Computed values

[RPBE] IrO2 in P42/mnm, at 1.5 GPa: electronic density of states near the Fermi level (within about 0.2 eV) = 0.511 states/eV per atom
[PBE] ordered PtGe0.5Si0.5 in P2_1/m: electronic density of states near the Fermi level (within about 0.2 eV) = 0.271 states/eV per atom
[r2SCAN] D022 VAl3, uniaxial strain ε = +3% along [110] (remark: doubtful): electronic density of states near the Fermi level (within about 0.2 eV) = 0.165 states/eV per atom
[r2SCAN] Ti2AlC MAX phase, -1% biaxial strain parallel to (0001): electronic density of states near the Fermi level (within about 0.2 eV) = 0.329 states/eV per atom, energy difference ΔE with respect to the unstrained lattice = 3.243 meV atom⁻¹, half-trace of the in-plane stress tensor (compression negative) = -3.763 GPa
[LDA] L12 LaPd3 in Pm-3m: electronic density of states near the Fermi level (within about 0.2 eV) = 0.241 states/eV per atom, mean carrier speed at the Fermi energy = 7.320 10⁵ m/s, Hill-averaged shear modulus G_H = 55.23 GPa, polycrystalline Young's modulus (Hill) = 146.9 GPa, stiffness matrix element C11 = 206.5 GPa, stiffness matrix element C12 = 113.0 GPa
[PBE] CSi3 in R3m: electronic density of states near the Fermi level (within about 0.2 eV) = 0.220 states/eV per atom, mean carrier speed at the Fermi energy = 7.947 10⁵ m/s
[r2SCAN] Ba2N in R-3m, +6.75% shear deformation between [11-20] and [0001]: electronic density of states near the Fermi level (within about 0.2 eV) = 0.568 states/eV per atom, mean carrier speed at the Fermi energy = 2.971 10⁵ m/s, free-carrier plasma energy averaged over all directions = 2.180 eV, ⟨ρλ⟩ (orientational average) = 33.95 10⁻¹⁶ Ω m²
[r2SCAN] Hf2CB in R-3m, on the lattice of Hf2CN: electronic density of states near the Fermi level (within about 0.2 eV) = 0.358 states/eV per atom, mean carrier speed at the Fermi energy = 6.680 10⁵ m/s, free-carrier plasma energy averaged over all directions = 6.460 eV, in-plane Drude plasma frequency = 6.809 eV, c-axis unscreened plasma energy = 5.699 eV, ⟨ρλ⟩ (orientational average) = 8.776 10⁻¹⁶ Ω m²
[LDA] Heusler LiNi2Sn: electronic density of states near the Fermi level (within about 0.2 eV) = 0.565 states/eV per atom, mean carrier speed at the Fermi energy = 5.700 10⁵ m/s
[PBE] fcc Pt, uniaxial strain ε = -1.6% along [110]: electronic density of states near the Fermi level (within about 0.2 eV) = 1.758 states/eV per atom, mean carrier speed at the Fermi energy = 4.367 10⁵ m/s, free-carrier plasma energy averaged over all directions = 8.931 eV, ⟨ρλ⟩ (orientational average) = 3.508 10⁻¹⁶ Ω m² [experiment: unstrained Pt (fcc, Fm-3m): plasma energy = 5.15 eV (optical)]
[r2SCAN] B2 ScAg, under 2.5 GPa: electronic density of states near the Fermi level (within about 0.2 eV) = 0.695 states/eV per atom, mean carrier speed at the Fermi energy = 5.321 10⁵ m/s, free-carrier plasma energy averaged over all directions = 5.456 eV, ⟨ρλ⟩ (orientational average) = 9.729 10⁻¹⁶ Ω m²
[r2SCAN] L12 YIn3, under 2 GPa: electronic density of states near the Fermi level (within about 0.2 eV) = 0.423 states/eV per atom
[PBEsol] NbV in Pm-3m: electronic density of states near the Fermi level (within about 0.2 eV) = 1.803 states/eV per atom, mean carrier speed at the Fermi energy = 4.041 10⁵ m/s, free-carrier plasma energy averaged over all directions = 8.457 eV, ⟨ρλ⟩ (orientational average) = 3.618 10⁻¹⁶ Ω m²
[r2SCAN] LiAgGe in P6_3mc, cell parameters taken from LiGaGe: electronic density of states near the Fermi level (within about 0.2 eV) = 0.379 states/eV per atom, free-carrier plasma energy averaged over all directions = 6.921 eV, in-plane Drude plasma frequency = 6.827 eV, c-axis unscreened plasma energy = 7.104 eV, ⟨ρλ⟩ (orientational average) = 9.520 10⁻¹⁶ Ω m², in-plane ρ_0 × λ (⊥ c) = 9.916 10⁻¹⁶ Ω m²
[vdW-DF-C09] NbC in P-6m2, cell parameters taken from MoC: electronic density of states near the Fermi level (within about 0.2 eV) = 0.679 states/eV per atom, mean carrier speed at the Fermi energy = 4.346 10⁵ m/s
[r2SCAN] Lu in P63/mmc: electronic density of states near the Fermi level (within about 0.2 eV) = 1.652 states/eV per atom, Hill-averaged shear modulus G_H = 30.04 GPa, polycrystalline Young's modulus (Hill) = 74.22 GPa, stiffness matrix element C11 = 92.69 GPa, stiffness matrix element C12 = 33.08 GPa, stiffness matrix element C13 = 19.88 GPa [experiment: shear modulus = 27.1 GPa, Young's modulus = 68.5 GPa (single crystal, Hill average of measured single-crystal constants), C11 = 86.2 GPa (single crystal), C12 = 32 GPa (hcp, single crystal, 300 K), C13 = 28 GPa (hcp, single crystal, 300 K)]
[PBEsol] rock salt ScN in Fm-3m: electronic density of states near the Fermi level (within about 0.2 eV) = 0.031 states/eV per atom, Hill-averaged shear modulus G_H = 166.3 GPa, polycrystalline Young's modulus (Hill) = 396.4 GPa, stiffness matrix element C11 = 429.3 GPa, stiffness matrix element C12 = 106.4 GPa, stiffness matrix element C44 = 169.7 GPa
[PBEsol] HfTaC2 in P-6m2: electronic density of states near the Fermi level (within about 0.2 eV) = 0.279 states/eV per atom, mean carrier speed at the Fermi energy = 6.159 10⁵ m/s
[WC] PdAuSnSb in P3m1: electronic density of states near the Fermi level (within about 0.2 eV) = 0.403 states/eV per atom, mean carrier speed at the Fermi energy = 8.737 10⁵ m/s
[PBEsol] hcp Re in P6_3/mmc, under 8 GPa: electronic density of states near the Fermi level (within about 0.2 eV) = 0.827 states/eV per atom, mean carrier speed at the Fermi energy = 5.677 10⁵ m/s, Hill-averaged shear modulus G_H = 195.9 GPa, polycrystalline Young's modulus (Hill) = 511.2 GPa, stiffness matrix element C11 = 708.4 GPa, stiffness matrix element C12 = 335.7 GPa [experiment: Re (P63/mmc) at ambient pressure: C11 = 616 GPa (single crystal), C12 = 270 GPa (single crystal, 298 K, adiabatic); Re (hcp, P63/mmc) at ambient pressure: Young's modulus = 460 GPa (293 K); Re (hexagonal, P63/mmc) at ambient pressure: shear modulus = 178 GPa]
[WC] IrAl3 in P6_3/mmc, -4.5% biaxial strain parallel to (0001): electronic density of states near the Fermi level (within about 0.2 eV) = 0.236 states/eV per atom
[PBE+SOC] SrNa in Pm-3m: electronic density of states near the Fermi level (within about 0.2 eV) = 0.702 states/eV per atom, mean carrier speed at the Fermi energy = 6.587 10⁵ m/s
[SCAN] body-centered cubic W: electronic density of states near the Fermi level (within about 0.2 eV) = 0.403 states/eV per atom, mean carrier speed at the Fermi energy = 9.076 10⁵ m/s
[PBEsol] rock-salt ScSe in Fm-3m: electronic density of states near the Fermi level (within about 0.2 eV) = 0.591 states/eV per atom, mean carrier speed at the Fermi energy = 6.695 10⁵ m/s, free-carrier plasma energy averaged over all directions = 6.088 eV, ⟨ρλ⟩ (orientational average) = 9.444 10⁻¹⁶ Ω m²
[LDA] PtAu in P4/mmm: electronic density of states near the Fermi level (within about 0.2 eV) = 0.803 states/eV per atom, mean carrier speed at the Fermi energy = 5.186 10⁵ m/s, free-carrier plasma energy averaged over all directions = 7.121 eV, in-plane Drude plasma frequency = 7.325 eV, c-axis unscreened plasma energy = 6.695 eV, ⟨ρλ⟩ (orientational average) = 7.064 10⁻¹⁶ Ω m²
[PBEsol] beta-LiAl in Fd-3m, +2% (111) biaxial strain, out-of-plane dimension fixed: electronic density of states near the Fermi level (within about 0.2 eV) = 0.182 states/eV per atom, mean carrier speed at the Fermi energy = 5.618 10⁵ m/s, energy difference ΔE with respect to the unstrained lattice = 4.560 meV atom⁻¹, half-trace of the in-plane stress tensor (compression negative) = 2.436 GPa
[r2SCAN] hcp Mg in P63/mmc: electronic density of states near the Fermi level (within about 0.2 eV) = 0.388 states/eV per atom, free-carrier plasma energy averaged over all directions = 7.204 eV, in-plane Drude plasma frequency = 6.965 eV, c-axis unscreened plasma energy = 7.659 eV, ⟨ρλ⟩ (orientational average) = 11.00 10⁻¹⁶ Ω m², in-plane ρ_0 × λ (⊥ c) = 11.52 10⁻¹⁶ Ω m²
[r2SCAN] PdSnSb2 in R3m: electronic density of states near the Fermi level (within about 0.2 eV) = 0.386 states/eV per atom, mean carrier speed at the Fermi energy = 7.434 10⁵ m/s
[PBE] AgLi in I41/amd: electronic density of states near the Fermi level (within about 0.2 eV) = 0.319 states/eV per atom, mean carrier speed at the Fermi energy = 8.909 10⁵ m/s, free-carrier plasma energy averaged over all directions = 6.760 eV, in-plane Drude plasma frequency = 6.155 eV, c-axis unscreened plasma energy = 7.830 eV, ⟨ρλ⟩ (orientational average) = 10.67 10⁻¹⁶ Ω m²
[WC] B11 ZrAg: electronic density of states near the Fermi level (within about 0.2 eV) = 0.555 states/eV per atom, mean carrier speed at the Fermi energy = 5.037 10⁵ m/s
[PBE] hcp Hf in P63/mmc, at 4.5 GPa: electronic density of states near the Fermi level (within about 0.2 eV) = 0.770 states/eV per atom, mean carrier speed at the Fermi energy = 3.698 10⁵ m/s
[LDA] ordered InP0.5Sb0.5 in R-3m: electronic density of states near the Fermi level (within about 0.2 eV) = 0.468 states/eV per atom, mean carrier speed at the Fermi energy = 8.177 10⁵ m/s